crystal; space group; theory; result; measured
Fe2(SeO3)3; P6_3/m; r²SCAN+U; calculated least direct gap 2.75 eV; -
Rb2Cu2VTe4; C222; hybrid DFT (HSE06); calculated least direct gap 0.90 eV; -
Cu2HfSe3; C2/m; hybrid DFT (HSE06); "calculated least direct gap 1.48 eV; calculated band gap with spin-orbit coupling 1.21 eV; calculated least direct gap with spin-orbit coupling 1.46 eV"; -
La2Pd2O5; P42/m; GW (G₀W₀@r²SCAN); "calculated least direct gap 2.77 eV; quasiparticle weight at valence top 0.73; quasiparticle weight at conduction bottom 0.74; calculated band gap with spin-orbit coupling 2.62 eV; calculated least direct gap with spin-orbit coupling 2.72 eV"; -
trigonal HfMo2O8; P-31c; hybrid DFT (HSE06); "calculated least direct gap 4.75 eV; calculated band gap with spin-orbit coupling 4.60 eV; calculated least direct gap with spin-orbit coupling 4.68 eV"; -
Ba3ZnIr2O9; P63/mmc; DFT (r2SCAN); calculated least direct gap 0.10 eV; -
Cs2AgSc3F12; R-3m; hybrid DFT (HSE06); "calculated least direct gap 5.62 eV; calculated band gap with spin-orbit coupling 5.40 eV; calculated least direct gap with spin-orbit coupling 5.50 eV"; -
Mg2AuGaSe4; I-42m; hybrid DFT (HSE06); "calculated least direct gap 1.91 eV; calculated band gap with spin-orbit coupling 1.83 eV; calculated least direct gap with spin-orbit coupling 1.83 eV"; -
Ba2MnSi2O7; P42/mnm; hybrid DFT (HSE06); calculated least direct gap 4.55 eV; -
C11H17ClO2; P-1; hybrid DFT (HSE06); "calculated least direct gap 5.64 eV; calculated band gap with spin-orbit coupling 5.59 eV"; -
SiP2O7; P6_3/m; hybrid DFT (HSE06); calculated least direct gap 8.27 eV; -
CsAgSnBr6; P312; hybrid DFT (HSE06); "calculated least direct gap 2.37 eV; calculated band gap with spin-orbit coupling 2.30 eV; calculated least direct gap with spin-orbit coupling 2.32 eV"; -
Ga2S3; Imm2; hybrid DFT (HSE06); "calculated least direct gap 2.72 eV; calculated band gap with spin-orbit coupling 2.59 eV"; "Ga2S3 (α): band gap = 3.42 eV (77 K, transmission and reflectivity); Ga2S3 (α, monoclinic, Cc): optical gap = 3.44 eV"
Sr7Ru2O12; P2_12_12; hybrid DFT (HSE06); calculated least direct gap 2.50 eV; -
SrLaAgSe3; Cmcm; hybrid DFT (HSE06); "calculated least direct gap 2.56 eV; calculated band gap with spin-orbit coupling 2.22 eV"; -
Rb2NpTa3O12; R-3m; hybrid DFT (HSE06); "calculated least direct gap 2.52 eV; calculated band gap with spin-orbit coupling 2.24 eV; calculated least direct gap with spin-orbit coupling 2.26 eV"; -
Cu2PdF6; C2/c; hybrid DFT (HSE06); calculated least direct gap 2.94 eV; -
InPS4; C2/m; r²SCAN+rVV10; calculated least direct gap 1.95 eV; InPS4 (I-4): band gap = 3.44 eV
YPtSb; F-43m; HSEsol; calculated least direct gap 1.04 eV; band gap = 0.16 eV (high-temperature resistivity)
Li3Al3SiTe4Se4; P2; hybrid DFT (HSE06); "calculated least direct gap 3.09 eV; calculated band gap with spin-orbit coupling 2.87 eV"; -
C6H13Cl2Fe2NO11; Cc; hybrid DFT (HSE06); calculated least direct gap 3.71 eV; -
Ba2SrIr3O12; Cm; hybrid DFT (HSE06); calculated least direct gap 0.31 eV; -
ordered NaIn0.5Ga0.5Br2; P2/m; hybrid DFT (HSE06); "calculated least direct gap 3.20 eV; calculated band gap with spin-orbit coupling 2.98 eV"; -
RbLaSe2; P6_3/mmc; hybrid DFT (HSE06); "calculated least direct gap 3.39 eV; calculated band gap with spin-orbit coupling 2.91 eV; calculated least direct gap with spin-orbit coupling 3.24 eV"; -